Computed values

formula & space group & case & functional & remark & result & measured \\
\hline
P1 S1 Sc1 Se3 & P$\bar{1}$ & - & r²SCAN+rVV10 shifted to the HSE06 gap & - & calculated absorption onset relative to the band gap 0.18 eV; direct absorption onset at α = 10 μm⁻¹ 3.09 eV; coefficient of direct absorption for 589 nm light 0.036 per μm; ideal solar conversion efficiency of a 0.5 micron thick PV cell without phonon-assisted absorption 15.9 % & - \\
molybdenum manganese arsenide MoMnAs$_2$ & Pmn2$_1$ & - & r2SCAN & - & number of electrons in occupied 4d states per Mo atom 5.5; molybdenum 4d band centre (filled states only, Fermi level at zero) -2.64 eV; number of electrons in occupied 3d states per Mn atom 5.6; manganese 3d band centre (filled states only, Fermi level at zero) -3.00 eV; number of electrons in occupied 4s states per As atom 1.6; arsenic 4s band centre (filled states only, Fermi level at zero) -11.82 eV & - \\
aluminum germanide Al$_6$Ge$_5$ & R$\bar{3}$c & palladium-on-aluminum substitution, 1 in every 24 substituted & MS1 & doubtful: it includes the strain energy of another functional's geometry & energy of substitution 0.26 eV & - \\
YAB (yttrium aluminium borate) & - & - & r2SCAN & - & cell volume per atom 9.0 Å³ per atom & volume = 9.03 Å³/atom (diffraction) \\